Ca7Mg5Te4O24 in P-4 by r²SCAN, of the electrons alone, at long wavelengths -> refractive index (RI) 1.852, Δn 0.001
LaRhP in P-6m2 by isotropic Eliashberg theory in PBEsol -> isotropic Migdal–Eliashberg critical temperature 10.8 K [measured: LaRhP (I41md): superconducting temperature 2.5 K]
HgZn2S3 in P3m1 by LDA -> electron band mass 0.09 mₑ
Li3Ti4(N3)N6 in C2/m, element: N by r²SCAN, initial state alone -> mean initial-state EB(N 1s) 395.71 eV, maximum N 1s BE difference between sites (initial-state estimate) 5.38 eV
perovskite-type LaRh3B by r²SCAN -> volume per atom 15.5 Å^3/atom [measured: volume 15.42 Å³/atom (diffraction)]
Ti6CuGe in Pm-3 by r²SCAN with the coupling to phonons -> Sommerfeld constant γ from r2SCAN 10.22 mJ/(mol K²)
copper(I) bromide (CuBr) in P63mc by PBE -> orientationally averaged effective hole mass (harmonic average) 0.489 mₑ [measured: CuBr (F-43m): hole mass 1.4 m_e (weighted average)]
FeCo2Be in Fm-3m by PBEsol -> largest atomic magnetic moment 2.40 μ_B, μ_0M_s 1.29 T, magnitude of the spin polarization at the Fermi level 10 %, FM stabilisation energy against the most favourable competing order 107 meV per magnetic atom
boron-doped silicon grown at 1100 °C with a dopant concentration of 10^19.23 cm⁻³ by HSE with exchange set by host (25% Si, 33% Ge) (remark: an upper limit) -> log₁₀ of the charge carried by compensating defects in e per cm³ 12
Th2Mo in I4/mcm by r²SCAN+rVV10 -> volume per atom 26.2 Å^3/atom
half-Heusler ScNiSb by PBEsol (remark: without LO-TO splitting) -> highest Γ-point phonon frequency 248 cm⁻¹
cubic barium zirconate in Pm-3m by r²SCAN+rVV10 -> heat of formation -3.67 eV atom⁻¹ [measured: formation enthalpy -1779 kJ/mol (cubic perovskite, powder, 298.15 K, bomb calorimetry)]
Heusler Co2MnSb in Fm-3m, transition: Curie by PBE -> ΔE (magnetically ordered → spin-disordered) 123 meV per spin, ratio of spin-disordered to spin-ordered local moment magnitude 83 %, pressure change ΔP induced by magnetic disorder -1.5 GPa
BaPd3Si2 in P6/mmm by r²SCAN -> density ρ 7.55 g/cm3, cohesive energy (E_coh) 4.61 eV atom⁻¹, density of states at the Fermi energy 0.60 per eV per atom
NaZnNbO4 in P3 by r²SCAN -> heat of formation -2.36 eV atom⁻¹
Rb2Fe(SO4)F2 in P21/m by r²SCAN+U -> volume per atom 16.5 Å^3/atom
Al(SO4)F in Pna21 by HSE06 (remark: without LO-TO splitting) -> highest Γ-point phonon frequency 1357 cm⁻¹
Cu3NbSe3S in R3m by HSE06 -> theoretical energy band gap 2.19 eV
yttrium oxybromide (YOBr) in P4/nmm by GW (G0W0@r²SCAN) -> theoretical energy band gap 6.78 eV
Sb2SeTe2 in R-3m, 2D sheet, 3 layers by PET-OMat-S+D3(BJ) (machine-learned potential) -> cleavage energy Ecl 0.40 J m⁻²
Rb3I2 in R32 by rev-vdW-DF2 -> density ρ 2.83 g/cm3, formation energy ΔEcp relative to the most competing phases 88 meV/atom
hexagonal InGaO3 in P63/mmc, -0.8% uniaxial strain along [0001] by HSE06@PBE -> theoretical energy band gap 3.15 eV [measured: unstrained InGaO3 (β-Ga2O3 type, C2/m): band gap 3.3 eV (approximate)]
lithium yttrium iodide (Li3YI6) in C2/m by HSE06+D3 -> magnetization M 0.00 Bohr magnetons per atom
ScUO4 in I41/amd by HSE06 -> theoretical minimum direct energy gap 2.65 eV